composition	cell volume V (measured) [Å³]
KNiF3 (cubic perovskite, Pm-3m, 5 atoms per cell)	64.87
LuBi (Fm-3m, 8 atoms per cell)	233.7
Li2NbF6 (P-31m, Z = 1, diffraction)	98.51
ZnSnAs2 (tetragonal, I-42d, Z = 4)	400.8
DyCo4B4 (P42/nmc, 18 atoms per cell, 298 K)	177.2
TaCuN2 (R-3m, hexagonal axes, 12 atoms per cell, 293 K, diffraction)	148.5
Ca3Co2O6 (R-3c, hexagonal axes, 66 atoms per cell, powder, 300 K, X-ray diffraction)	741.1
MgCr2O4 (spinel, Fd-3m, Z = 8, single crystal)	579.1
C3HO2N7 (P21/c, 52 atoms per cell, 173 K, diffraction)	597.2
SnS2 (CdI2 type, P-3m1, Z = 1, single crystal, X-ray diffraction)	68.06
K2Pr4Cl9O2 (P21/m, Z = 2, diffraction)	856.7
Li2WO4 (phenakite type, R-3, hexagonal axes, 126 atoms per cell, single crystal, X-ray diffraction)	1715